DFT results

Cs2KAs (space group P63/mmc); DFT-PBE; theoretical least direct gap 0.23 eV
TiNiAs (space group Pnma); DFT-r2SCAN; density 7.38 g/cm³; energy above competing phases -36 meV/atom; cohesive energy 4.89 eV/atom; states at Fermi level 0.65 per eV per atom
CaZn(SeCN)4 (space group P1); DFT-r2SCAN (remark: without LO-TO splitting); highest zone-center phonon frequency 2187 cm⁻¹
Mg3In (space group P63/mmc); DFT-r2SCAN; density 3.534 g/cm³; mean distance to the nearest neighbour 3.126 Å; lattice constant a 6.336 Å; lattice constant c 5.074 Å; mean distance from In to its 12 nearest neighbours 3.150 Å
Li2Pd2Bi (space group R-3m); DFT-r2SCAN; formation energy -0.44 eV per atom
K2TiSiO5 (space group C2/m), compare: mixture; DFT (LDA); theoretical band gap in LDA 3.87 eV
MnN2O2Cl4 (space group C2/m); r2SCAN+rVV10; density 2.46 g/cm³; energy above competing phases 176 meV/atom; cohesive energy 3.28 eV/atom
Pb7GeO8 (space group Cm); DFT (LDA); volume 17.2 Å³ per atom
Na5InO4 (space group P-42m); DFT-r2SCAN; formation energy -1.36 eV per atom
AgScO2 (space group P63/mmc); DFT-HSE06; theoretical band gap 3.57 eV [experiment: AgScO2 (R-3m): optical gap = 3.8 eV (powder, diffuse reflectance)]
Ir2BeSi (space group P4/mmm); DFT-r2SCAN; volume 11.8 Å³ per atom
TiTa2B6 (space group P6/mmm); DFT-r2SCAN; density 9.82 g/cm³; states at Fermi level 0.24 per eV per atom
Cu4HfS4 (space group P-43m); PBEsol, quasi-harmonic to first order; mean linear thermal expansion at 300 K by PBEsol 13.5 10⁻⁶/K; mean linear thermal expansion from 300 to 1000 K by PBEsol 14.3 10⁻⁶/K; mean Grüneisen parameter at 300 K by PBEsol 1.59; thermal pressure coefficient at 300 K by PBEsol 3.42 MPa/K
InGaN2 (space group P3m1), +1.2% biaxial strain parallel to (0001); DFT-PBEsol; longitudinal speed of sound in a polycrystal 6.061 km/s; transverse speed of sound in a polycrystal 3.294 km/s; elastic Debye temperature 458.6 K
KB2F7 (space group Pc); r2SCAN+rVV10; theoretical band gap 9.25 eV
Na2Fe3O5 (space group P-3m1); r2SCAN+U; theoretical band gap 0.00 eV
strontium sulfide (space group Fm-3m), in the unit cell of BaS; revTPSS; hole mass (harmonic mean over directions) 0.601 m_e
LiAlSi (space group P4/nmm), (001) surface plane, 13.2-Å-thick slab; DFT-PBEsol; work function 3.14 eV
Hg3MnSe4 (space group P-43m), double counting: following, kelvin: 600; PBEsol+DMFT at 600 K, paramagnetic; gap of the paramagnet by DMFT 0.2 eV; paramagnet's largest lasting local moment along one axis by DMFT 4.8 μB; largest instantaneous local moment along one axis by DMFT 4.79 μB
Zr2RuPt (space group Fm-3m); DFT-r2SCAN; density 11.03 g/cm³; energy above competing phases 193 meV/atom; cohesive energy 6.61 eV/atom; states at Fermi level 0.91 per eV per atom
CaZn2P2 (space group P-3m1); DFT-HSE06; volume 19.3 Å³ per atom [experiment: volume = 19.31 Å³/atom (diffraction)]
delta-AuSn (space group P63/mmc), -0.8% biaxial strain in the (11-20) plane; DFT-PBE; volume 24.0 Å³ per atom [experiment: unstrained AuSn (P63/mmc): volume = 22.35 Å³/atom (diffraction)]
NaAgO2 (space group Cmcm); DFT-r2SCAN; volume 14.3 Å³ per atom
VO (space group Pm-3m); DFT (LDA); volume 9.5 Å³ per atom [experiment: VO (Fm-3m): volume = 8.57 Å³/atom (diffraction)]